Calculated properties

We ran DFT (PBEsol) on rhombohedral Mg2O5Zn3 [R3m] and found that its mean electron effective mass is 0.22 m_e.
We ran r2SCAN meta-GGA on Na3In3RhO8 [R-3m] and found that its mean Bader charge (Na) is 0.87 e, its mean Bader charge (In) is 1.89 e, its mean Bader charge (Rh) is 1.58 e and its mean Bader charge (O) is -1.23 e.
When monoclinic AgF5Sn [C2/c] is calculated with r2SCAN meta-GGA, the electron mass (at 19° from the normal to the ab plane) is 0.52 m_e, the electron mass (at 19° from a) is 0.53 m_e and the electron mass (along b) is 0.55 m_e.
We ran HSE12 on ZrNi2Si2 [I4/mmm] (+1% biaxial strain in the (100) plane) and found that its volume is 13.6 Å³/atom. Experimentally, unstrained ZrNi2Si2 (I4/mmm) has a volume of 13.61 Å³/atom (diffraction).
When bct In(101) on an orthorhombic TiGe2(010) substrate is calculated with r2SCAN+rVV10, the work of separation is 1.42 J/m², the shortest distance across is 2.74 Å and the contact potential is -0.672 eV.
When an In substitutional on Zn (InZn) in hexagonal ZnO (zinc oxide) [P63mc] (on the 2b lattice site, (x, y, z) = (1/3, 2/3, 0.17)) is calculated with r2SCAN with HSE06 band edges (remark: further charges may be stable), the transition level above valence band (+1/0) is 2.41 eV and the transition level below conduction band (+1/0) is 0.03 eV. In the lab, ZnO (wurtzite, P63mc) shows a defect level below the conduction band of 63.2 meV (for In, donor, Zn site, liquid-helium temperature).
We ran MACE-MPA-0 (machine-learned potential) on tetragonal H6Mg2Sr [P4/mmm] and found that its elastic constant C44 is 21.86 GPa, its Poisson's ratio (Hill average) is 0.239, its longitudinal speed of sound in a polycrystal is 6.056 km/s, its transverse speed of sound in a polycrystal is 3.549 km/s and its elastic Debye temperature is 497.5 K.
When orthorhombic Ba3B2N4 (barium nitridoborate) [Immm] is calculated with HSE06 hybrid DFT, the calculated band gap is 2.50 eV.
When Ba3YIr2O9 [P63/mmc] is calculated with r2SCAN meta-GGA, the net magnetic moment is 0.06 μB/atom.
We ran r2SCAN meta-GGA on TiTaB4 [I-4m2] and found that its interband ε2 (3 eV) is 12 and its interband ε2 (5 eV) is 8.4.
We ran r2SCAN+rVV10 on rhombohedral Al2Hg3Se6 [R3] and found that its mean Bader charge (Hg) is 0.42 e, its mean Bader charge (Al) is 2.21 e and its mean Bader charge (Se) is -0.95 e.
When Rb2Hg2SnI4 [I4/mmm] is calculated with r2SCAN+rVV10, the field gradient Vzz (I) is 22.5 ×10²¹ V/m², the field gradient's asymmetry (I) is 0.23, the quadrupole coupling size (I) is 375 MHz and the highest NQR line (I) is 111 MHz.